At the LDA level, C2Hf2NZr (#156) shows an electronic density of states near the Fermi level (within about 0.2 eV) of 0.168 states/eV per atom.
At the PBEsol level, MoN2W (#164) (-2% biaxial strain in the (11-20) plane) shows an electronic density of states near the Fermi level (within about 0.2 eV) of 0.417 states/eV per atom, a mean magnitude of the group velocity on the Fermi surface of 7.553 10⁵ m/s, an energy relative to the unstrained structure of 20.86 meV/atom and an average of the two in-plane principal stresses (tension taken as positive) of -16.57 GPa.
At the r2SCAN level, rock-salt CNb (#225) shows an electronic density of states near the Fermi level (within about 0.2 eV) of 0.354 states/eV per atom, a mean magnitude of the group velocity on the Fermi surface of 8.444 10⁵ m/s, a G_VRH of 211.7 GPa, a Young's modulus E in the Hill approximation of 518.1 GPa, an elastic constant C11 of 678.2 GPa and an elastic constant C12 of 129.9 GPa. Experimentally, it has a shear modulus of 188 GPa (B1, 300 K), a Young's modulus of 455 GPa (nanoindentation), a C11 of 620 GPa (rock salt, single crystal) and a C12 of 200 GPa (rock salt, single crystal).
At the r2SCAN level, rhombohedral Sb (+2% biaxial strain in the (0001) plane, other dimensions held) (remark: doubtful) shows an electronic density of states near the Fermi level (within about 0.2 eV) of 0.064 states/eV per atom.
At the r2SCAN level, anti-NiAs-type NNb (-1.2% biaxial strain in the (0001) plane) shows an electronic density of states near the Fermi level (within about 0.2 eV) of 0.165 states/eV per atom, a mean magnitude of the group velocity on the Fermi surface of 4.477 10⁵ m/s, an energy relative to the unstrained structure of 7.471 meV/atom and an average of the two in-plane principal stresses (tension taken as positive) of -9.568 GPa.
At the r2SCAN level, the (11-20) facet of CdSnTe3 (#160) (6.6 Å film) shows an electronic density of states near the Fermi level (within about 0.2 eV) of 0.447 states/eV per atom.
According to LDA, Ti2CuGa (I4/mmm) has an electronic density of states near the Fermi level (within about 0.2 eV) of 1.092 states/eV per atom and a mean magnitude of the group velocity on the Fermi surface of 3.187 10⁵ m/s.
At the PBEsol level, Ge2Si2VW (#123) shows an electronic density of states near the Fermi level (within about 0.2 eV) of 0.321 states/eV per atom, a G_VRH of 154.2 GPa, a Young's modulus E in the Hill approximation of 362.7 GPa, an elastic constant C11 of 321.6 GPa, an elastic constant C12 of 141.4 GPa and an elastic constant C13 of 87.50 GPa.
At the r2SCAN level, GaLi2Pd (#216) shows an electronic density of states near the Fermi level (within about 0.2 eV) of 0.343 states/eV per atom and a mean magnitude of the group velocity on the Fermi surface of 9.038 10⁵ m/s.
At the PBE+D3(BJ) level, a two-dimensional (2D) nanosheet of Te2V (two layers, parallel, Te over a deeper Te) shows an electronic density of states near the Fermi level (within about 0.2 eV) of 0.672 states/eV per atom, an electron spin polarization in an energy window around E_F of -8.77 %, a maximum spin magnetic moment on a single atom of 0.635 μ_B and a bilayer binding energy of 0.589 J m⁻².
At the PBE+SOC level, NbTaW2 (#216) (on the lattice of TaW2Mo) shows an electronic density of states near the Fermi level (within about 0.2 eV) of 0.642 states/eV per atom and a mean magnitude of the group velocity on the Fermi surface of 7.054 10⁵ m/s.
According to PBE, Ti2VCN2 (I4mm) has an electronic density of states near the Fermi level (within about 0.2 eV) of 0.452 states/eV per atom.
At the optB88-vdW level, NbRh (#123) shows an electronic density of states near the Fermi level (within about 0.2 eV) of 0.849 states/eV per atom, a mean magnitude of the group velocity on the Fermi surface of 5.990 10⁵ m/s, a ħω_p (directional average) of 7.498 eV, an in-plane Drude plasma frequency of 7.457 eV, a free-carrier plasma energy in the c direction of 7.580 eV and an orientationally averaged ρλ figure of merit of 5.771 10⁻¹⁶ Ω m².
According to LDA, CaZn2Sb2 (P-3m1) has an electronic density of states near the Fermi level (within about 0.2 eV) of 0.046 states/eV per atom.
At the LDA level, AlCNb2 MAX phase (-4.5% biaxial strain in the (10-10) plane, other dimensions held) shows an electronic density of states near the Fermi level (within about 0.2 eV) of 0.362 states/eV per atom.
According to LDA+SOC, RuSiZr (#216) has an electronic density of states near the Fermi level (within about 0.2 eV) of 1.463 states/eV per atom and a mean magnitude of the group velocity on the Fermi surface of 2.713 10⁵ m/s.